Computed values

r2SCAN+rVV10 run on cubic Cs2CdFe(CN)6 (space group No. 225) finished: theoretical electronic band gap = 4.71 eV
HSE06+D3 run on CdIn2Se4 (space group P3m1) finished: theoretical electronic band gap = 0.00 eV [lab value: CdIn2Se4 (α, P-42m): band gap 1.55 eV (indirect, photoconductivity)]
GW (G0W0@r2SCAN) run on monoclinic Li3TiS3I (space group No. 6) finished: theoretical electronic band gap = 2.21 eV
LDA run on tetragonal RbLaSn2S6 (space group No. 123) finished: theoretical electronic band gap = 0.00 eV
HSE06 run on monoclinic TlPb2BrCl6 (space group No. 11) finished: theoretical electronic band gap = 2.51 eV
HSE06 run on rhombohedral KZn4P3 (space group No. 166) finished: theoretical electronic band gap = 1.19 eV
r2SCAN+rVV10 run on monoclinic Zr4N5 (space group No. 12) finished: theoretical electronic band gap = 0.00 eV
PBE run on rock salt SrSe, P = 4 GPa finished: theoretical electronic band gap = 2.05 eV [lab value: SrSe (NaCl structure, Fm-3m) at ambient pressure: band gap 3.81 eV (2 K, indirect, X-Gamma)]
r2SCAN run on rhombohedral LiVN2 (space group No. 166) finished: theoretical electronic band gap = 0.00 eV
r2SCAN run on Cu3Fe2Te2O12 (space group P1) finished: theoretical electronic band gap = 0.34 eV
GW (G0W0@PBE) run on wurtzite BeO, P = 5 GPa finished: theoretical electronic band gap = 10.66 eV [lab value: BeO (wurtzite, P63mc) at ambient pressure: band gap 10.6 eV]
HSE06 run on hexagonal elpasolite Cs2NaAlF6 (space group No. 166) finished: theoretical electronic band gap = 9.20 eV
r2SCAN run on orthorhombic NiZnGe (space group No. 64) finished: theoretical electronic band gap = 0.00 eV
HSE06 run on orthorhombic NaLiLu2O4 (space group No. 66) finished: theoretical electronic band gap = 5.80 eV
LDA run on fluorite-type LuH2 (space group Fm-3m) finished: theoretical electronic band gap = 0.00 eV [lab value: band gap 0 eV (a metal, no gap)]
PBE+D3(BJ) run on rock-salt RbCl (space group Fm-3m) finished: theoretical electronic band gap = 4.89 eV [lab value: band gap 8.2 eV (rocksalt, 80 K, direct, Γ15(3/2)-Γ1 interband threshold, optical absorption)]
PBE run on rhombohedral LiH (space group No. 160) finished: theoretical electronic band gap = 3.93 eV
HSE06 run on monoclinic RbBa3(N3)Te3 (space group No. 10) finished: theoretical electronic band gap = 2.39 eV
r2SCAN run on trigonal BaSrMn2O6 (space group No. 164), 2:2 superlattice (remark: not the ground state) finished: theoretical electronic band gap = 1.20 eV
HSE06 run on orthorhombic SrSeO3 (space group No. 62) finished: theoretical electronic band gap = 5.32 eV
HSE06 run on trigonal Na2ZrBr6 (space group No. 162) finished: theoretical electronic band gap = 3.78 eV
PBE0@PBE run on B1 BaS (110) surface, 13.7 Å thick finished: theoretical electronic band gap = 3.55 eV [lab value: bulk BaS (Fm-3m): optical gap 3.88 eV (at an unstated temperature)]
HSE06@PBE run on monoclinic Mg2ZnCl6 (space group No. 12), ε_biax = +2% in the (100) plane, all other strains zero finished: theoretical electronic band gap = 6.02 eV
PBE run on tetragonal LaNi2PbSi (space group No. 107) finished: theoretical electronic band gap = 0.00 eV